Compound & Space group & System & Method & Remark & Result & experiment \\
\hline
Nb5Sb4 & I4/m & - & r2SCAN & - & average interband contribution to Im(ε) in the 800–2500 nm range 35 & - \\
Sr4Te3 & R-3m & -0.8% uniaxial strain along [1-100] & LDA & - & ΔE vs. the undeformed cell 0.193 meV per atom; longitudinal stress in uniaxial tension (+) or compression (−) -0.215 GPa & - \\
cubic NiO & - & temperature: 300 & Boltzmann equation in PET-OMat, on a structure that the potential relaxed and DFT didn't & without scattering by spins & directionally averaged lattice contribution to the thermal conductivity at 300 K (MLFF + BTE) 33.04 W/m-K; largest principal value of the lattice thermal conductivity tensor at 300 K (machine learning interatomic potential, phonon BTE) 33.04 W/m-K; lattice contribution to the thermal conductivity at 300 K, minimized over direction (Boltzmann equation, ML interatomic potential) 33.04 W/m-K; ratio of largest to smallest principal lattice thermal conductivity at 300 K from the phonon Boltzmann equation with a machine-learnt potential 1.00; direction-averaged LTC in the isotopically pure limit at 300 K (MLP-based phonon BTE) 33.83 W/m-K; κ_lat (a axis, 300 K, MLIP-BTE) 33.04 W/m-K & thermal conductivity = 0.37 W/(cm K) (single crystal, 310 K), thermal conductivity = 30 W/(m K) (300 K) \\
Hf3Zr3Os4Hg3 & R3m & - & r2SCAN & - & V/N 19.0 Å³ per atom & - \\
Zr6GaAl & P-6m2 & neutral Zr vacancy defect (Vac_Zr) (site 2 of 2), 24-atom cell & rev-vdW-DF2 & - & near-Fermi-level density of states (DOS, window half-width ≈ 0.4 eV) 0.965 states/eV per atom & - \\
Nb6C2O3N & Cm & - & PBEsol+DMFT & - & largest long-lived d-shell local moment in the paramagnetic state 0.102 Bohr magnetons; maximum equal-time d-shell moment 1.639 Bohr magnetons; quasiparticle mass renormalization 1.091 & - \\
FrRbS2 & Imm2 & - & r2SCAN+rVV10 & - & electric field gradient Vzz at Fr -13.9 ×10²¹ V/m²; asymmetry parameter of the electric field gradient at Fr 0.26; electric field gradient Vzz at Rb 1.80 ×10²¹ V/m²; asymmetry parameter of the electric field gradient at Rb 0.15; unsigned quadrupole coupling constant (QCC) of Rb 5.81 MHz; highest NQR transition frequency for Rb 2.91 MHz & - \\
guanine (C5H5N5O) & P21/c & - & r2SCAN with spin–orbit coupling & - & valence-band spin-splitting energy 0.00 meV; valence-band spin-splitting strength αv 0.00 eV Å; SOC-induced conduction-band spin splitting 0.00 meV; conduction-band spin-splitting coefficient α 0.00 eV Å & - \\
MnSeO3 & Pnma & - & r2SCAN+U & without scattering by spins & BTE-calculated LTC along the a axis at 300 K using r2SCAN+U 3.46 W/m-K; lattice contribution to the thermal conductivity along b at 300 K (Peierls–Boltzmann equation, r2SCAN with a Hubbard U correction) 3.67 W/m-K; c-axis lattice thermal conductivity at 300 K from the Boltzmann transport equation with r2SCAN+U 3.58 W/m-K; lattice thermal conductivity along the most conductive direction at 300 K (BTE, r2SCAN+U) 3.67 W/m-K; κl,avg (300 K, isotopically pure, BTE, r²SCAN+U) 3.60 W/m-K & - \\
CaIn2S4 & Cccm & F on S's site, site 8l at 0.21 0.93 0 & r2SCAN with HSE06 band edges & further charges may be stable & ZPL for capture of a valence-band hole (initial charge state -1) 2.07 eV; Franck-Condon shift dFC for capture of a hole by a center of charge -1 0.83 eV; mean phonon energy ħω for hole capture at q = -1 22 meV; Huang–Rhys factor (lower bound) for hole capture in the -1 charge state 38.4; classical activation barrier to radiationless hole capture at a centre of charge -1 0.46 eV; Eem (radiative h⁺ capture, initial charge -1) 1.24 eV & - \\
C22H18CuEr2N2O18 & P-1 & - & r2SCAN+rVV10 & - & stiffness matrix element C11 44.5 GPa; stiffness matrix element C12 14.1 GPa; stiffness matrix element C13 24.7 GPa; stiffness matrix element C22 29.1 GPa; stiffness matrix element C23 16.5 GPa; stiffness matrix element C33 39.6 GPa & - \\
β-ThNi2P2 & - & - & r2SCAN & - & unscreened Drude plasma energy 3.23 eV; minimum unscreened plasma energy over polarizations 2.64 eV; lowest volume plasmon energy Ep 17.65 eV; solar energy absorption of an opaque layer 49 %; VLT (10 nm film) 24 %; width of the hyperbolic frequency range 0.00 eV & - \\
BiRuS & P2_1/c & - & r2SCAN & - & shear modulus 80.4 GPa; elastic modulus (E) 199 GPa; Poisson's ratio ν 0.24; density ρ 9.61 g/cc; bulk modulus 126 GPa; universal anisotropy index (5G_V/GR + KV/KR − 6) 0.29 & - \\
La2Ni3PtSi4 & P-4m2 & - & r2SCAN & - & DOS at EF 0.59 per eV per atom & - \\
C6H18Si2Se & C2/c & - & r2SCAN+rVV10 & - & calculated bandgap energy 4.68 eV & - \\
Ba2AgAuO4 & C2/m & +1.12% shear strain between [100] and [001] & r2SCAN & without LO-TO splitting & highest optical phonon frequency at Γ 550 cm^-1 & - \\
Hf3C & R-3m & (10-14) facet & r2SCAN & - & WF 4.20 eV & - \\
Ca4BiBr5 & Cmmm & - & the study of doping limits (r2SCAN+rVV10, against HSE06's band edges) & - & p-type Fermi level limit above Ev 0.79 eV; n-type doping limit (E_CBM − EF) -0.35 eV & - \\
LaNiSiN & P4/nmm & - & r2SCAN & - & V/N 15.2 Å³ per atom & - \\
Ca3LaAs3 & P213 & - & r2SCAN+rVV10 and r2SCAN & signs depend on the cell's orientation & piezoelectric stress constant (e14) 0.25 C/m² & - \\
Y3Zn4Si4 & Immm & - & r2SCAN & - & average interband contribution to Im(ε) in the 800–2500 nm range 20 & - \\
K2RuOsP2 & P-4m2 & - & HSE06 & - & calculated SOC-corrected band gap 0.00 eV & - \\
RbInIBr & P4/mmm & - & r2SCAN+rVV10 & - & unsigned quadrupole coupling constant (QCC) of In 89.2 MHz; highest NQR transition frequency for In 14.9 MHz; electric field gradient Vzz at I 13.8 ×10²¹ V/m²; asymmetry parameter of the electric field gradient at I 0.00; unsigned quadrupole coupling constant (QCC) of I 230 MHz; highest NQR transition frequency for I 69.1 MHz & - \\
Cs5HF4 & C2/m & - & PBEsol & - & V/N 27.0 Å³ per atom & - \\